First-principles data

According to DFT-r2SCAN, Sc6AlSn2 (space group P-62m) has a magnetic transition temperature (MFA) of 781 K, a Weiss constant θ of 778 K and a spin-wave bandwidth of 783 meV.
At the DFT-r2SCAN level, cubic strontium magnesium tungstate shows an E_form of -3.01 eV/atom.
At the DFT-r2SCAN level, Ba₂RhPt₄Sb₃ (space group P4̄m2) shows a magnitude of the spin contribution to the rhodium magnetic moment in the presence of SOC of 0.82 Bohr magnetons and a total spin magnetization with SOC of 1.13 μB per formula unit.
At the DFT-PBEsol level, RuAl₃ (space group Cmcm) shows an intrinsic resistivity at 300 K of 28.9 μΩ-cm.
At the DFT-r2SCAN level, Na₄UO₅ (space group I4/m) (+2.25% strain along the [001] axis, no transverse cell relaxation) shows a total (electronic + ionic) dielectric constant of 12.0.
At the DFT-r2SCAN level, Y3CuAg2 (space group P4/mmm) shows a reflectivity at 450 nm of 35 %, a reflectivity at 550 nm of 39 %, a reflectivity at 633 nm of 52 % and a reflectivity at 650 nm of 54 %.
According to r²SCAN+rVV10, the (100) surface of Ba3GaS4Br (space group Pnma) (ending in Br over S) has a surface energy γ of 0.75 J/m^2.
At the r²SCAN+U level, K₆Na₂MnW₆O₂₄·12H₂O (space group R3̄m) shows a root mean square atomic displacement (W, ∥ c, 298 K) of 0.106 Å, a √⟨u_⊥c²⟩ of W at 298 K of 0.100 Å, a root mean square atomic displacement (O, ∥ c, 298 K) of 0.127 Å, a √⟨u_⊥c²⟩ of O at 298 K of 0.134 Å, a root mean square atomic displacement (H, ∥ c, 298 K) of 0.180 Å and a √⟨u_⊥c²⟩ of H at 298 K of 0.196 Å.
At the r²SCAN+rVV10 level, Cs₂Hg₂GeBr₄ (space group I4/mmm) shows an atomic volume of 32.9 Å^3/atom.
According to DFT-r2SCAN, ordered Ga₀.₇₅Al₀.₂₅N (space group Pm) has a G of 118 GPa, a Young's modulus (Y) of 296 GPa, a Poisson ratio of 0.25, a density of 5.45 g/cm^3, a bulk modulus B of 201 GPa and a Ranganathan–Ostoja-Starzewski anisotropy index of 0.12.
At the r²SCAN+U level, Ca₃NiMnO₆ (space group R3̄c) shows a bandgap pressure coefficient α_P of 14.6 meV/GPa, a calculated dE_g/d ln V of -1.94 eV, a calculated volume deformation potential of the minimum direct band gap of -2.14 eV, a logarithmic volume derivative of the magnetic moment of 0.27 and a bulk modulus B of 133 GPa.
At the GFN1-xTB (tight binding) level, B3GaN4 (space group P3m1) (remark: without LO-TO splitting) shows an ω_max(Γ) of 1084 cm^-1.
According to DFT-r2SCAN, HfNiGe (space group F4̄3m) has a root-mean-square displacement of Hf along one axis at 298 K of 0.059 Å, a root-mean-square displacement of Ni along one axis at 298 K of 0.063 Å and a root-mean-square displacement of Ge along one axis at 298 K of 0.063 Å.
According to DFT-r2SCAN, BaGa4Sn12 (space group Im-3) (remark: metallic, and in good metals electrons carry most of the heat) has a Pugh's ratio B/G of 4.23, a longitudinal sound velocity of 3.15 km s⁻¹, a S-wave velocity V_S of 1.34 km s⁻¹, a mean acoustic wave velocity of 1.51 km s⁻¹, a θ_Debye of 149 K and a minimum lattice contribution to the thermal conductivity of 0.35 W/mK.
According to DFT-r2SCAN, L12 HfPt₃ has a DOS within ~0.4 eV of E_F of 0.098 states/eV per atom and a max. Γ phonon freq. (computed cell) of 189.1 cm^-1.
At the DFT-r2SCAN level, Cu₃TaTeSe₃ (space group R3m) shows a stiffness matrix element C11 of 66.1 GPa, a stiffness matrix element C12 of 18.7 GPa, a stiffness matrix element C13 of 24.6 GPa, a stiffness matrix element C33 of 69.0 GPa, a stiffness matrix element C44 of 27.8 GPa and a stiffness matrix element C14 of 2.6 GPa.
At the r²SCAN, with independent particles level, yttrium monoarsenide (space group P6₃/mmc) shows an extinction coefficient k of the film at 365 nm of 1.59 and a film n at 365 nm of 2.84.
At the r²SCAN+rVV10 level, C₂₂H₄₂N₄NiO₆ (space group P1̄) shows an average N Bader charge of -1.10 e, an average H Bader charge of 0.08 e, an average Ni Bader charge of 1.22 e, an average C Bader charge of 0.34 e and an average O Bader charge of -1.28 e.
At the DFT-HSE06 level, Ge substituting for Si in ilmenite-type ZnSiO3 (space group R-3) (7.14% Ge) shows an a-axis lattice constant of 4.758 Å, a c lattice constant of 13.83 Å, a ⟨d_NN⟩ (dopant site, 6-fold coordination) of 1.886 Å and a volumetric strain based on volume per atom of 0.716 %.
At the DFT-r2SCAN level, TiZn₃Si (space group P4/nmm) shows a density of 6.29 g/cm^3, an energy relative to the most stable decomposition products of 102 meV per atom, a cohesive energy E_c of 2.97 eV/atom and a density of states at the Fermi level of 0.35 per eV per atom.
According to DFT-r2SCAN, LaMnOSe₂ (space group C2/m) has a density of states at the Fermi level of 0.26 per eV per atom.
According to r²SCAN+U, KCuPuBr5 (space group C2/c) has a principal component of the electric field gradient at the potassium site of 1.96 ×10²¹ V/m², a K quadrupolar asymmetry parameter η_Q of 0.08, a K NQCC (absolute value) of 2.85 MHz, a highest zero-field quadrupole resonance frequency of the K nuclei of 1.43 MHz, a principal component of the electric field gradient at the copper site of -0.56 ×10²¹ V/m² and a Cu quadrupolar asymmetry parameter η_Q of 0.72.
At the SevenNet-0 (machine-learned potential) level, the point defect Cu(Ag)⁰ (next to 6 Ag and 6 Cu) in Ag₅Cu₄ (space group P31m) (supercell of 27 atoms, under silver-rich conditions) shows an E_f of -0.19 eV.
At the DFT-r2SCAN level, Sc3RuC4 (space group C2/m) shows a density of states at the Fermi level of 0.24 per eV per atom.
According to DFT-r2SCAN, langasite-type barium niobium gallium silicate has an ordinary refractive index of 1.820 and a refractive index for light polarized along the c axis of 1.876.
At the DFT-r2SCAN level, TiFe4Si2 (space group P42/mnm) shows a 3d orbital population per Ti atom (occupied states) of 2.9, a mean energy of the filled titanium 3d states measured from the Fermi level of -1.79 eV, a 3d orbital population per Fe atom (occupied states) of 6.8, a mean energy of the filled iron 3d states measured from the Fermi level of -2.58 eV, a 3p orbital population per Si atom (occupied states) of 3.3 and a mean energy of the filled silicon 3p states measured from the Fermi level of -3.96 eV.
At the DFT-HSE06 level, LiCoF4 (space group P21/c) shows a high-frequency dielectric constant ε_∞ of 2.50, a refractive index of 1.58, a birefringence magnitude of 0.028, a sub-bandgap reflectance of 0.051 and an electronic polarizability α_e of 5.09 Å³ per formula unit.
According to DFT-r2SCAN, Zr₃Fe₈Zn (space group R3m) has a magnetisation μ_0M of 1.01 T and a spin polarization of the density of states at the Fermi level of -27 %.
According to DFT-r2SCAN, Sr2Ca(AsO4)2 (space group R-3m) has a calculated E_g (direct) of 5.12 eV.
At the r²SCAN+rVV10 level, ScB₂(101̄1) (P6/mmm) on a GeO₂(101̄1) (P3₁21) substrate shows a d_min (film–substrate) of 1.55 Å and an interface dipole potential of -0.599 eV.
According to an estimate of Ce³⁺'s light (r²SCAN+U ΔSCF and a learned potential's force constants, scaled to measurement), tetragonal perovskite strontium hafnium oxide has an estimated photon energy of 5d → 4f emission from trivalent cerium of 3.64 eV.
At the r²SCAN+U+rVV10 level, orthorhombic CuGeO3 (space group Pmma) shows a mean Bader basin volume V_Bader of Cu of 10.1 Å3, a mean Bader basin volume V_Bader of Ge of 7.5 Å3 and a mean Bader basin volume V_Bader of O of 13.5 Å3.